{"formula": "Ti3Al (α2 (D0_19), P63/mmc, Z = 2)", "source": "measured", "unit-cell volume": "134.4 Å³, or 16.81 Å³ per atom"}
{"formula": "CuBr (sphalerite, F-43m, 8 atoms per cell, 300 K)", "source": "measured", "unit-cell volume": "184.4 Å³, or 23.05 Å³ per atom"}
{"formula": "BaMnSbF (P4/nmm, 8 atoms per cell, powder X-ray diffraction)", "source": "measured", "unit-cell volume": "197.2 Å³, or 24.65 Å³ per atom"}
{"formula": "K2ReF6 (P-3m1, 9 atoms per cell, X-ray diffraction)", "source": "measured", "unit-cell volume": "138 Å³, or 15.34 Å³ per atom"}
{"formula": "Cr3Pt (Pm-3n, Z = 2, diffraction)", "source": "measured", "unit-cell volume": "104.6 Å³, or 13.08 Å³ per atom"}
{"formula": "SmScO3 (Pnma, 20 atoms per cell, diffraction)", "source": "measured", "unit-cell volume": "254 Å³, or 12.70 Å³ per atom"}
{"formula": "Na2TiSi4O11 (I4/m, Z = 4, diffraction)", "source": "measured", "unit-cell volume": "914.5 Å³, or 12.70 Å³ per atom"}
{"formula": "SbCl5 (hexagonal, P63/mmc, Z = 2)", "source": "measured", "unit-cell volume": "389.2 Å³, or 32.43 Å³ per atom"}
{"formula": "HoPo (NaCl type, Fm-3m, Z = 4, 298 K)", "source": "measured", "unit-cell volume": "238.3 Å³, or 29.79 Å³ per atom"}
{"formula": "AlPO4 (berlinite, α-quartz type, P3121, 18 atoms per cell)", "source": "measured", "unit-cell volume": "232 Å³, or 12.89 Å³ per atom"}
{"formula": "NaFe2Mo3O12 (P-1, Z = 2, 293 K, diffraction)", "source": "measured", "unit-cell volume": "516.1 Å³, or 14.33 Å³ per atom"}
{"formula": "BaHo2NiO5 (Immm, 18 atoms per cell, diffraction)", "source": "measured", "unit-cell volume": "245.9 Å³, or 13.66 Å³ per atom"}
{"formula": "C9H5N (P-1, 30 atoms per cell, 120 K, diffraction)", "source": "measured", "unit-cell volume": "338.4 Å³, or 11.28 Å³ per atom"}
{"formula": "Mn3B2O6 (Pnnm, Z = 2, diffraction)", "source": "measured", "unit-cell volume": "229.7 Å³, or 10.44 Å³ per atom"}
{"formula": "ScMn2SbO6 (R3, hexagonal axes, Z = 3, powder, 300 K, combined neutron and X-ray Rietveld refinement)", "source": "measured", "unit-cell volume": "347.5 Å³, or 11.58 Å³ per atom"}
{"formula": "GdIr2 (C15 Cu2Mg type, Fd-3m, 24 atoms per cell)", "source": "measured", "unit-cell volume": "430.4 Å³, or 17.93 Å³ per atom"}
{"formula": "Cd (hcp, P63/mmc, 2 atoms per cell, 298 K)", "source": "measured", "unit-cell volume": "43.3 Å³, or 21.65 Å³ per atom"}
{"formula": "Mn23C6 (complex fcc, Fm-3m, 116 atoms per cell)", "source": "measured", "unit-cell volume": "1186 Å³, or 10.22 Å³ per atom"}
{"formula": "LaB3C15N9F15 (P63/m, Z = 2, 100 K, diffraction)", "source": "measured", "unit-cell volume": "1254 Å³, or 14.58 Å³ per atom"}
{"formula": "V2Co3O8 (Cmce, 52 atoms per cell, diffraction)", "source": "measured", "unit-cell volume": "575.6 Å³, or 11.07 Å³ per atom"}
{"formula": "BaIrO3 (Pm-3m, Z = 1, diffraction)", "source": "measured", "unit-cell volume": "68.97 Å³, or 13.79 Å³ per atom"}
{"formula": "BaCl2 (Pnma, Z = 4, diffraction)", "source": "measured", "unit-cell volume": "350.9 Å³, or 29.24 Å³ per atom"}
{"formula": "MgH8Cl2O12 (C2/m, Z = 2, 348 K, diffraction)", "source": "measured", "unit-cell volume": "504.5 Å³, or 10.97 Å³ per atom"}
{"formula": "BaSiPt (P213, 12 atoms per cell)", "source": "measured", "unit-cell volume": "291.8 Å³, or 24.32 Å³ per atom"}
{"formula": "Nd2Hf2O7 (cubic pyrochlore, Fd-3m, Z = 8, 300 K, powder XRD Rietveld)", "source": "measured", "unit-cell volume": "1204 Å³, or 13.68 Å³ per atom"}
{"formula": "ZnLiAs (C1, F-43m, 12 atoms per cell)", "source": "measured", "unit-cell volume": "206.4 Å³, or 17.20 Å³ per atom"}
{"formula": "Yb5Ga2Sb6 (Pbam, Z = 2, 296 K, diffraction)", "source": "measured", "unit-cell volume": "733.3 Å³, or 28.20 Å³ per atom"}
{"formula": "FeNiPO5 (Pnma, Z = 4, diffraction)", "source": "measured", "unit-cell volume": "343.9 Å³, or 10.75 Å³ per atom"}
{"formula": "CoC6O4N18H18Cl2 (P3, 49 atoms per cell, 298 K, diffraction)", "source": "measured", "unit-cell volume": "471.9 Å³, or 9.63 Å³ per atom"}
{"formula": "Na4Ca4Be4AlSi7O24F4 (I-4, Z = 2, diffraction)", "source": "measured", "unit-cell volume": "1095 Å³, or 11.41 Å³ per atom"}
{"formula": "La9Sb16Br3 (P63/m, Z = 2, 293 K, diffraction)", "source": "measured", "unit-cell volume": "1688 Å³, or 30.14 Å³ per atom"}
{"formula": "Cu3P (P63cm, Z = 6, diffraction)", "source": "measured", "unit-cell volume": "302.7 Å³, or 12.61 Å³ per atom"}